DFT results

crystal, space group, case, theory, result, lab value
hexagonal ReB₂, No. 194, uniaxially strained by -1% along [0001], PET-OMAD-S (machine-learned potential), strain energy 2.301 meV/atom; stress along the uniaxial loading direction (positive for tension) -8.400 GPa, -
rutile-type RuO₂, -, -, LDA, density of electronic states g(E) within roughly 0.2 eV on either side of the Fermi level 0.560 states/eV per atom, -
monoclinic TlBiO₂, No. 15, -, r2SCAN+rVV10, mean atomic volume 20 Å^3/atom, -
tetragonal BaBiBr, No. 139, -, r2SCAN+rVV10, calculated E_g 0.0 eV, -
monoclinic Rb₃LuBr₆, No. 14, -, r2SCAN+rVV10, mass per unit volume 4.07 g/cc; cohesive energy per atom 3.65 eV atom⁻¹, -
tetragonal CrSbO₄, No. 109, start: r²SCAN, spin-polarised G₀W₀@r2SCAN (with PBE+U's spin-orbit coupling added), "QP gap E_g (G0W0/r2SCAN, with spin-orbit interaction) 2.23 eV; conduction band edge spin splitting (r2SCAN+G0W0 with SOC) 0.00 eV; energy of the lowest unoccupied d level above the conduction band minimum (G0W0 on r2SCAN, with SOC) 1.33 eV", -
hexagonal LiAg, No. 187, at the lattice parameters of LiPt, GGA-PBEsol, mean distance to the closest neighbouring atom 2.628 angstrom; ⟨d⟩ from the Ag site to its 12 NNs 2.673 angstrom, -
trigonal CdMgSSe, No. 156, -, GGA-PBEsol, E_form -0.9 eV atom⁻¹, -
orthorhombic ScCoIr₂B₂, No. 65, -, r²SCAN, mass per unit volume 11.91 g/cc; cohesive energy per atom 6.54 eV atom⁻¹; total density of states (TDOS) at E_F 0.24 per eV per atom, -
Janus SnSSe, No. 156, "freestanding sheet, layer count 2", PBE0@PBE, calculated E_g 2.2 eV, "SnSSe (alloy, P-3m1): band gap 1.59 eV (nanostructure, diffuse reflectance)"
orthorhombic Mn₂OCl₂, No. 43, -, r²SCAN, E_form -1.7 eV atom⁻¹, -
zinc-blende CdSe, No. 216, -, GGA-PBEsol, mean atomic volume 28 Å^3/atom, CdSe (P63mc): volume 28.05 Å³/atom (diffraction)